ordered In₀.₂₅Al₀.₇₅P [P4̄m2] by PET-OMAD-S (machine-learned potential) → elastic constant C44 48.43 GPa, Poisson's ratio (Hill average) 0.292, Vickers hardness (empirical estimate) 5.659 GPa, longitudinal speed of sound in a polycrystal 6.448 km/s, transverse speed of sound in a polycrystal 3.492 km/s, elastic Debye temperature 416.7 K
CrThRuO₆ [P3̄1c] by r2SCAN+rVV10 → volume 12.4 Å³/atom
HfOsSi [P2₁/m] by r²SCAN → density 13.88 g/cm³, energy above competing phases 80 meV/atom, cohesive energy 7.21 eV/atom, states at Fermi level 0.40 per eV per atom
zinc-blende aluminium phosphide [F4̄3m], uniaxial strain ε = -1% along [111] by RPBE → calculated smallest direct gap 3.058 eV [experimental value: unstrained AlP (zincblende, F-43m): smallest direct gap 3.62 eV (298 K)]
beryllium hydride (BeH₂) [P4₂/mnm] by r²SCAN → calculated smallest direct gap 5.094 eV
Mn₄Co₅Sn [R3̄m] by GGA-PBE → largest atomic moment 2.92 μB, magnetisation 1.61 T, size of the spin polarisation at Fermi level 100 %, lead of parallel spins over the best other order 41 meV per magnetic atom
ordered Pb₃Hg₀.₅Zn₀.₅Se₄ [P2/m] by r²SCAN → calculated band gap 1.03 eV
TiSnSe₄ [I4̄], 1/1 SL by PW91 → electron effective mass 0.64 m_e
LiLuSi₂N₄ [I4̄] by r²SCAN → formation energy -1.44 eV/atom
NiFe₂F₆ [C2/m] by r2SCAN+U → largest atomic moment 3.46 μB, magnetisation 0.63 T, lead of parallel spins over the best other order -11 meV per magnetic atom
NaEu₂ReH₆ [Fm3̄m] by r²SCAN → formation energy -0.47 eV/atom
CoRuP [P6̄2m], double counting: fixed, kelvin: 600 by PBEsol+DMFT at 600 K with a fixed double counting → magnetic ions' share of the states at the poorer edge of the gap by DMFT, taken as 0 if there is no gap or a wide band sets it 0.0 %
W2MoSi6 [C2/m], (100) surface, 3.9 Å film by WC → work function 4.76 eV
Sc₂AlN₃ [P3̄m1] by GW (G0W0@PBEsol) → calculated band gap 1.39 eV
CsRbF2 [Fm-3m] by r2SCAN+rVV10 → volume 21.1 Å³/atom
lanthanum copper oxysulfide (LaCuOS) [P4/nmm] by GGA-PBE → electron effective mass 0.65 m_e
ZrSiC₂ [P3m1], -1.5% (0001) biaxial strain by r²SCAN → calculated smallest direct gap 0.816 eV
BN [P-6m2], -4.5% biaxial strain in the (0001) plane, other dimensions held by rev-vdW-DF2 → electron effective mass 0.73 m_e
Zr₂Pd [I4/mcm] by r²SCAN → energy above competing phases 15 meV/atom, states at Fermi level 1.03 per eV per atom
Ga₂HfS₄ [P6₃/mmc] by r2SCAN+rVV10 → formation energy -1.22 eV/atom
barium metatantalate (BaTa₂O₆) [Pbam] by PBEsol, Reuss's bound at 300 K → Reuss bulk modulus at 300 K by PBEsol 115.4 GPa
Sr2TiO4 [P4/mmm] by r²SCAN → static dielectric constant 79.3 [experimental value: Sr2TiO4 (I4/mmm): static permittivity 42 (polycrystal, microwave dielectric measurement)]
WS2 [R-3m] by r2SCAN+rVV10 → formation energy -0.90 eV/atom [experimental value: WS2 (hexagonal, P63/mmc): formation enthalpy -259.4 kJ/mol (298 K)]
CsAgH₂ [P4/mmm] by DD-RSH-CAM with spin-orbit coupling → calculated excess of the least direct gap over the band gap by DD-RSH-CAM 1.04 eV
WMoB [P3m1] by PET-OMat-S (machine-learned potential) → lowest optical phonon at the zone centre (negative if imaginary) 156.9 cm⁻¹
orthorhombic germanium monoselenide, 2D slab, 2 monolayers by LDA → surface ionization energy 4.81 eV [experimental value: GeSe (orthorhombic layered, Pnma): surface ionisation energy 5.48 eV (XPS)]
AuIn2 [Fm-3m] by GGA-PBE → volume 24.9 Å³/atom [experimental value: volume 22.91 Å³/atom (diffraction)]
ordered GeTe₀.₅S₀.₅ [P4/mmm] by PET-MAD-S 1.6 (machine-learned potential) → volume 23.6 Å³/atom
MgAgAs-type LuAuSn by r2SCAN+rVV10 → formation energy -0.89 eV/atom
Th2V2Fe15 [R-3m] by r²SCAN → density 8.59 g/cm³, cohesive energy 4.80 eV/atom, states at Fermi level 0.82 per eV per atom
ordered Na₀.₅Li₀.₅VO₃ [C2/c] by the Bethe-Salpeter equation (on r2SCAN's bands) → binding energy of the lowest singlet exciton by the Bethe-Salpeter equation 2.047 eV, height of the first bright exciton above the lowest singlet 0.000 meV, separation of the lowest singlet from the first that isn't dark 0.000 meV, total oscillator strength of the first bright exciton 0.15 per nm³, best-polarised oscillator strength of the first bright exciton 0.4 per nm³, height of the lowest singlet exciton above the lowest triplet 331.8 meV
Zn₂Al₃Sb₃Se₂ [Imm2] by HSE → calculated band gap 1.53 eV